Computed values

NdHo2O4I [Cmcm]; PBE; V/N: 18.8 Å^3/atom
barium titanium oxide Ba2Ti2O5 [P4/mmm]; r2SCAN; V/N: 14.4 Å^3/atom
rubidium copper sulfide Rb3Cu8S6 [C2/m]; r2SCAN; V/N: 19.2 Å^3/atom [lab value: volume 19.62 Å³/atom (diffraction)]
Sr2NiTeO6 [I4/m]; r2SCAN+U; V/N: 12.4 Å^3/atom [lab value: Sr2NiTeO6 (C2/m): volume 12.33 Å³/atom (diffraction)]
calcium cobalt oxide CaCo4O5 [Pbcn]; r2SCAN+U; V/N: 12.8 Å^3/atom
cesium silver sulfide CsAgS [Cmcm]; optB86b-vdW; V/N: 32.3 Å^3/atom
Ca2GaSiC6 [R3m]; r2SCAN; V/N: 14.0 Å^3/atom
A15 Nb3Ga [Pm-3n]; PET-OMat-S (machine-learned potential); V/N: 17.5 Å^3/atom [lab value: volume 17.21 Å³/atom (diffraction)]
sodium chloride NaCl, -0.8% uniaxial strain along [110]; PET-OMat-S (machine-learned potential); V/N: 23.0 Å^3/atom [lab value: unstrained NaCl (Fm-3m): volume 21.99 Å³/atom (293 K, diffraction)]
silver tungsten oxide Ag2WO4 [Fd-3m]; PBEsol; V/N: 14.2 Å^3/atom
copper oxide Cu2O [Pn-3m]; SevenNet-l3i5 (machine-learned potential); V/N: 13.1 Å^3/atom [lab value: volume 12.96 Å³/atom (diffraction)]
rhodium lead boride Rh3PbB [Pm-3m]; r2SCAN; V/N: 14.4 Å^3/atom
potassium titanium fluoride K3TiF6 [P21/c]; r2SCAN+U; V/N: 16.8 Å^3/atom
strontium gold antimonide SrAuSb [P63/mmc]; PET-OMAD-S (machine-learned potential); V/N: 27.2 Å^3/atom [lab value: volume 27.40 Å³/atom (diffraction)]
alpha2-Ti3Al; PBEsol; V/N: 16.1 Å^3/atom [lab value: volume 16.72 Å³/atom (300 K, diffraction)]
calcium copper silicide CaCu2Si2 [I4/mmm]; PBE; V/N: 16.5 Å^3/atom [lab value: volume 16.32 Å³/atom (diffraction)]
CoTiAs2O6 [I-42d]; r2SCAN+U; V/N: 14.6 Å^3/atom
palladium phosphide Pd3P [Pnma]; r2SCAN; V/N: 14.7 Å^3/atom [lab value: volume 14.35 Å³/atom (diffraction)]
P2S8 [C2/c]; r2SCAN+D4; V/N: 25.0 Å^3/atom
lutetium yttrium chloride LuYCl3 [C2/m]; r2SCAN+rVV10; V/N: 24.8 Å^3/atom
Si2GeSn [P-4m2]; PBE; V/N: 24.9 Å^3/atom
intermetallic IrPt3Al4 [R3], no spin; r2SCAN; V/N: 14.4 Å^3/atom
intermetallic Co4Pt3Sn [P-4m2]; r2SCAN; V/N: 13.8 Å^3/atom
strontium rhodium hydride SrRhH7 [R3m], no spin; r2SCAN; V/N: 11.8 Å^3/atom
rubidium copper oxide Rb2CuO2 [Immm]; r2SCAN; V/N: 22.6 Å^3/atom
NpCoGe [Pnma]; r2SCAN; V/N: 17.8 Å^3/atom
hexagonal WC; LDA; V/N: 10.2 Å^3/atom [lab value: volume 10.38 Å³/atom (diffraction)]
VO2F [P1]; r2SCAN; V/N: 12.5 Å^3/atom
cesium fluoride CsF5 [Imm2]; r2SCAN; V/N: 17.9 Å^3/atom
barium platinum gold arsenide Ba2PtAuAs2 [P-6m2]; PBE; V/N: 27.3 Å^3/atom
SnGeO2 [Pmn21]; rev-vdW-DF2; V/N: 18.1 Å^3/atom
MoSiC2 [R3m]; r2SCAN; V/N: 11.6 Å^3/atom